{"formula": "Pd8Pt2Cu", "sg": "C2/m", "xc": "DFT (r2SCAN)", "theoretical energy gap [eV]": 0.00}
{"formula": "2Ha-TaSe2", "case": "-2% uniaxial strain parallel to [11-20]", "xc": "r²SCAN+D3(BJ)", "theoretical energy gap [eV]": 0.00, "experiment": "unstrained TaSe2 (P63/mmc): band gap 0 eV (a metal, no gap)"}
{"formula": "ordered In0.25Sc0.75N", "sg": "R3m", "case": "(0001) biaxial strain, ε∥ = +3.6%, ε⊥ = 0", "xc": "evGW0@r²SCAN", "theoretical energy gap [eV]": 2.33}
{"formula": "α-quartz SiO2", "case": "+1.5% uniaxial strain parallel to [0001]", "xc": "GLLB-SC", "theoretical energy gap [eV]": 9.93, "experiment": "unstrained SiO2 (quartz, P3121): band gap 9.0 eV (approximate)"}
{"formula": "(VxNb1−x)2O5 (x = 0.875)", "sg": "C2/c", "case": "random alloy", "xc": "hybrid DFT (HSE06)", "theoretical energy gap [eV]": 2.83}
{"formula": "Cs3AsS4", "sg": "I-43m", "xc": "hybrid DFT (HSE06)", "theoretical energy gap [eV]": 3.43}
{"formula": "Sr2IrNiO6", "sg": "I4/m", "case": "(100) surface, 5.5 Å film", "xc": "DFT (r2SCAN)", "remark": "doubtful: the gap is so narrow that the bands may be crossed or inverted", "theoretical energy gap [eV]": 0.10}
{"formula": "Pb2SnS3", "sg": "Pmmn", "xc": "DFT (PBEsol)", "theoretical energy gap [eV]": 0.00}
{"formula": "AgPtAsS2", "sg": "Cmc2_1", "xc": "hybrid DFT (HSE06)", "theoretical energy gap [eV]": 0.71}
{"formula": "Ca4ZnS5", "sg": "R-3m", "case": "on the lattice of Ca4ZnSe5", "xc": "hybrid DFT (HSE06)", "theoretical energy gap [eV]": 3.14}
{"formula": "BAl3P3Sb", "sg": "Amm2", "xc": "vdW-DF-cx", "theoretical energy gap [eV]": 0.70}
{"formula": "Ca2IrIn8", "sg": "P4/mmm", "xc": "DFT (r2SCAN)", "theoretical energy gap [eV]": 0.00}
{"formula": "Rb2SeCl4IBr", "sg": "I4mm", "xc": "DD-PBE0", "theoretical energy gap [eV]": 3.11}
{"formula": "YVO3", "sg": "C2/c", "xc": "hybrid DFT (HSE06)", "theoretical energy gap [eV]": 2.84, "experiment": "YVO3 (perovskite, Pnma): band gap 1.7 eV (single crystal, RIXS at O K edge)"}
{"formula": "ordered In0.75Ga0.25P0.25As0.75", "sg": "P3m1", "case": "under biaxial strain of +1.5% in the (0001) plane", "xc": "PBE0", "theoretical energy gap [eV]": 1.08}
{"formula": "LiAuPo", "sg": "F-43m", "xc": "hybrid DFT (HSE06)", "theoretical energy gap [eV]": 0.00}